{"formula": "wurtzite-stannite Cu2MgSiSe4", "case": "+2.4% uniaxial strain along [010]", "xc": "DFT-PBEsol", "volume [Å³ per atom]": 22, "experiment": "unstrained Cu2MgSiSe4 (Pmn21): volume = 21.98 Å³/atom (293 K, diffraction)"}
{"formula": "UOs3B", "sg": "Pm-3m", "xc": "DFT-PBEsol", "volume [Å³ per atom]": 14}
{"formula": "VMo2Nb3C2N4", "sg": "No. 8", "xc": "DFT-PBEsol", "volume [Å³ per atom]": 10}
{"formula": "AgBSe2", "sg": "No. 122", "xc": "DFT (r2SCAN)", "volume [Å³ per atom]": 19}
{"formula": "BaSnZnSb2", "sg": "Cmc21", "xc": "vdW-DF3-opt2", "volume [Å³ per atom]": 31}
{"formula": "Mn2BaTl3F9", "sg": "No. 164", "xc": "r²SCAN+U", "volume [Å³ per atom]": 18}
{"formula": "Ga2Pd5MgCa2", "sg": "No. 127", "xc": "DFT (r2SCAN)", "volume [Å³ per atom]": 18}
{"formula": "PrNiSi2", "sg": "Cmcm", "xc": "DFT (r2SCAN)", "volume [Å³ per atom]": 17}